First-principles data

Q: What does rVV10 give for UCo4Al (#216)?
A: The DOS within ~0.2 eV of EF is 1.487 states/eV per atom.

Q: What does r2SCAN give for FeNi2Al4 (I4/mmm)?
A: The DOS within ~0.2 eV of EF is 0.330 states/eV per atom, the spin polarization ratio near the Fermi energy is 31.78 %, the G_Hill is 86.83 GPa, the E_VRH is 216.0 GPa, the elastic constant C11 is 225.4 GPa and the elastic constant C12 is 87.22 GPa.

Q: What does vdW-DF2 give for KSeS7 (Cm)?
A: The DOS within ~0.2 eV of EF is 0.412 states/eV per atom.

Q: What does r2SCAN give for a RuWO5(100) slab (#51) (5.8 Å film)?
A: The DOS within ~0.2 eV of EF is 0.618 states/eV per atom.

Task: estimate the HSE06 result for ZrNi3Si2 (#191).
Answer: DOS within ~0.2 eV of EF 0.225 states/eV per atom, spin polarization ratio near the Fermi energy 8.22 % and largest local spin magnetic moment μ_spin 0.468 μ_B

Q: What does WC give for a MgInBi(001) slab (#62) (12.8 Å film)?
A: The DOS within ~0.2 eV of EF is 0.285 states/eV per atom.

Task: estimate the LDA result for BaAu2Si (#194).
Answer: DOS within ~0.2 eV of EF 0.445 states/eV per atom

Q: What does r2SCAN+rVV10 give for Sr2Fe3O5 (#65)?
A: The DOS within ~0.2 eV of EF is 0.213 states/eV per atom, the spin polarization ratio near the Fermi energy is -63.80 % and the largest local spin magnetic moment μ_spin is 3.399 μ_B.

Q: What does optPBE-vdW give for BaMnPF (#129)?
A: The DOS within ~0.2 eV of EF is 0.672 states/eV per atom, the spin polarization ratio near the Fermi energy is -72.82 % and the largest local spin magnetic moment μ_spin is 1.446 μ_B.

Task: estimate the PBEsol result for RhAu8 (#139) (+3% uniaxial strain along [001]).
Answer: DOS within ~0.2 eV of EF 0.463 states/eV per atom, strain energy 1.616 meV per atom and σ (uniaxial, tension positive) 1.590 GPa

Q: What does r2SCAN give for fluorite-type PtAl2 (Fm-3m) (-3.6% uniaxial strain along [001])?
A: The DOS within ~0.2 eV of EF is 0.375 states/eV per atom, the mean Fermi speed is 10.26 10⁵ m/s, the strain energy is 7.422 meV per atom and the σ (uniaxial, tension positive) is -4.012 GPa.

Q: What does LDA give for γ′-Ni3Al (#221) (+3.6% biaxial strain in the (110) plane)?
A: The DOS within ~0.2 eV of EF is 1.107 states/eV per atom, the mean Fermi speed is 2.146 10⁵ m/s, the strain energy is 34.92 meV per atom and the average in-plane normal stress (+ tensile, − compressive) is 13.98 GPa.

Q: What does r2SCAN give for a SmTl(110) slab (#221) (5.5 Å film) (remark: doubtful: the cells may be in different spin or electronic states, so their differences needn't come from the stated change)?
A: The DOS within ~0.2 eV of EF is 1.774 states/eV per atom and the spin polarization ratio near the Fermi energy is 73.38 %.

Task: estimate the HSE06 result for WRuNi2 (#119).
Answer: DOS within ~0.2 eV of EF 0.479 states/eV per atom and mean Fermi speed 4.864 10⁵ m/s

Q: What does PBEsol give for Au2Al (#12)?
A: The DOS within ~0.2 eV of EF is 0.250 states/eV per atom.

Task: estimate the HSE06+D3(BJ) result for 2H-NbSe2 (+4.5% uniaxial strain along [1-100]).
Answer: DOS within ~0.2 eV of EF 0.744 states/eV per atom, strain energy 18.37 meV per atom and σ (uniaxial, tension positive) 6.627 GPa

Q: What does rev-vdW-DF2 give for ordered In1.5Al0.5Se3 (#146) (+1.5% biaxial strain in the (0001) plane, other dimensions held)?
A: The DOS within ~0.2 eV of EF is 0.144 states/eV per atom.

Task: estimate the PBEsol result for a Zr2MoN3(100) slab (#12) (17.1 Å film).
Answer: DOS within ~0.2 eV of EF 0.347 states/eV per atom

Q: What does vdW-DF-C09 give for BaNiPb3 (#107) (on the lattice of BaPdPb3)?
A: The DOS within ~0.2 eV of EF is 0.401 states/eV per atom.

Task: estimate the HSE06 result for NbV3Mo2Si2 (#25) (+1.5% uniaxial strain along [010], other dimensions held).
Answer: DOS within ~0.2 eV of EF 0.309 states/eV per atom, strain energy 4.252 meV per atom and σ (uniaxial, tension positive) 6.434 GPa

Measurements on unstrained Fe3Sn (P63/mmc) find an ordered moment of 2.2 μB (for Fe, saturation magnetisation).
Q: What does LDA give for D019 Fe3Sn (+1.8% shear strain between [11-20] and [0001])?
A: The DOS within ~0.2 eV of EF is 0.641 states/eV per atom, the spin polarization ratio near the Fermi energy is -19.10 % and the largest local spin magnetic moment μ_spin is 2.532 μ_B.

Q: What does SCAN give for TiPb2S3Se3 (#156)?
A: The DOS within ~0.2 eV of EF is 0.168 states/eV per atom.

Task: estimate the vdW-DF3-opt2 result for Zr2AuAg (#123) (on the lattice of Zr2AuZn).
Answer: DOS within ~0.2 eV of EF 1.057 states/eV per atom and mean Fermi speed 4.368 10⁵ m/s

Q: What does PBEsol give for Mg3Rh2Zn4 (#12)?
A: The DOS within ~0.2 eV of EF is 0.351 states/eV per atom.